First-principles data

Within DFT (r2SCAN), Zn$_3$Ag$_6$La$_2$ (#189) is found to have an atomic volume of 21 Å³/atom. Within DFT (r2SCAN), Co$_2$B/GaN (000$\bar{1}$) is found to have a γ$_{int}$ of 2.36 J m⁻². Within DFT (r2SCAN), PbTi4(PO4)6 (R-3) is found to have a bulk/shear modulus ratio of 1.25, a longitudinal wave velocity of 6.37 km s⁻¹, a transverse wave speed c$_T$ of 3.96 km s⁻¹, an average elastic wave velocity v$_m$ of 4.37 km s⁻¹, a Debye temperature θ$_D$ of 552 K and a theoretical minimum κ$_L$ of 1.4 W/(m K). Pm-3m AuZn(110) on P63/mmc WS2(0001) was studied in r²SCAN+rVV10, where its minimum distance across the interface d$_{min}$ equals 2.84 angstrom and its interfacial dipole shift equals 0.48 eV. Au$_2$ScYGe$_2$ (#156) (+1.6% biaxial strain in (0001), no Poisson relaxation) was studied in DFT (PBEsol), where its min. optical phonon freq. at Γ (imag. as negative) equals 66.86 1/cm. Sm4Si2O7Te3 (I41/amd) was studied in r²SCANh (remark: 4f levels left out), where its calculated minimum vertical gap between the valence and conduction bands equals 2.78 eV and its calculated fundamental gap including spin–orbit effects equals 2.65 eV. OsC2O2I2 (P-1) was studied in r²SCAN+rVV10, where its E$_f$ equals -0.6 eV per atom. Within DFT (r2SCAN), Pt$_2$TiSc (#123) is found to have an atomic volume of 17 Å³/atom. Within DFT (r2SCAN), copper germanium sulfide (#36) (remark: signs depend on the cell's orientation) is found to have a d$_{15}$ of -0.1 pC/N, a d$_{24}$ of 3.7 pC/N, a d$_{31}$ of 0.0 pC/N, a d$_{32}$ of -0.8 pC/N and a d$_{33}$ of -0.8 pC/N. Within r²SCAN+rVV10 shifted to the HSE06 gap, Sc$_2$MgBr$_6$ (#12) is found to have a refractive index for 589 nm light polarised at an angle of 25° to the a-axis of 2.03, a real part of the refractive index for E ∥ b at 589 nm of 2.06 and a refractive index at 43° from [001] at a wavelength of 589 nm of 2.66. Within hybrid DFT (HSE06), B on Zr's site in HfZrO4 (P21) is found to have a transition level ε(3+/+) measured from the VBM of 1.26 eV, a transition level ε(3+/+) measured down from the CBM of 4.48 eV, a transition level ε(+/-) measured from the VBM of 1.42 eV and a transition level ε(+/-) measured down from the CBM of 4.31 eV. α-quartz germania (#152) was studied in r²SCAN+rVV10, where its mass density equals 4.39 g/cm^3, its energy above the convex hull of competing phases equals 102 meV/atom and its energy of cohesion equals 5.05 eV per atom. Measurements on GeO2 (P3121) find a density of 4.25 g/cm³ (hexagonal, 298 K) and a cohesive energy of 4.9094 eV per atom (hexagonal, 0 K). NaZn(CO$_3$)(OH) (#7) was studied in DFT (r2SCAN), where its ω$_{max}$ equals 3417 1/cm, its maximum ω$_{LO}$(Γ) equals 3417 1/cm, its average phonon wavenumber equals 624 1/cm, its Debye temperature from the first moment of the phonon density of states equals 1198 K, its largest phonon band gap equals 1798 1/cm and its zero-point energy correction equals 116.1 meV/atom. 2H-CuAlO2 (P63/mmc) (+1% biaxial strain in the (11-20) plane) was studied in PET-OMat-S (machine-learned potential), where its atomic volume equals 10 Å³/atom. As measured, unstrained CuAlO2 (P63/mmc) has a volume of 9.99 Å³/atom (diffraction). V3Au2 (I4/mmm) was studied in DFT (r2SCAN), where its max. atomic-sphere spin moment m$_s$ equals 1.48 Bohr magnetons. Within vdW-DF2, HgPbNa$_2$Cl$_6$ (#146) is found to have an E$_f$ of -1.5 eV per atom. Ru$_2$NiTlO$_8$ (#12) was studied in r²SCAN+U, where its average net Bader charge per Tl atom equals 0.92 e, its average net Bader charge per Ni atom equals 1.43 e, its average net Bader charge per Ru atom equals 2.19 e and its average net Bader charge per O atom equals -0.84 e. Within HSE06+BSE, carbon oxysulfide (#160) (external pressure of 4 GPa) is found to have an E$_B$ of the lowest-lying direct exciton of 2.641 eV and a RI at 589 nm (incl. excitons) of 1.990. Experiment gives COS (R3m) a refractive index of 1.574 (film, at 670 nm, 50 K, two-angle laser interferometry). Within PBEsol+DMFT, Cr6SnPb (Pm-3) is found to have a highest long-lived on-site d-electron moment in the paramagnetic (PM) phase of 0.451 Bohr magnetons, a highest instantaneous on-site magnetic moment of the d electrons of 2.131 Bohr magnetons and a quasiparticle mass renormalization of 1.521. MgAg5 (P-62m) was studied in DFT (r2SCAN), where its average volume of magnesium atoms by Bader partitioning equals 6.2 Å^3 and its average volume of silver atoms by Bader partitioning equals 19.7 Å^3. Sr2Mn3O8 (C2/m) (at 300 K) was studied in r²SCAN+U, where its lattice contribution to the thermal conductivity parallel to a equals 10 W/(m K), its b-axis lattice thermal conductivity equals 11 W/(m K) and its κ$_L$ along c equals 14 W/(m K). Within SevenNet-0 (machine-learned potential), ErIrSi3 (I4mm) is found to have a shear modulus (VRH average) of 26.83 GPa, an E$_{VRH}$ of 75.27 GPa, a stiffness matrix element C11 of 155.1 GPa, a stiffness matrix element C12 of 97.53 GPa, a stiffness matrix element C13 of 123.1 GPa and a stiffness matrix element C33 of 187.6 GPa. Pd$_2$HgRb$_3$F$_9$ (#164) was studied in DFT (r2SCAN), where its in-plane (ab) hole effective mass equals 1.5 m_0 and its c-axis hole effective mass equals 1.7 m_0. In$_3$SeS$_3$ (#160) was studied in DFT (PBEsol), where its atomic volume equals 23 Å³/atom.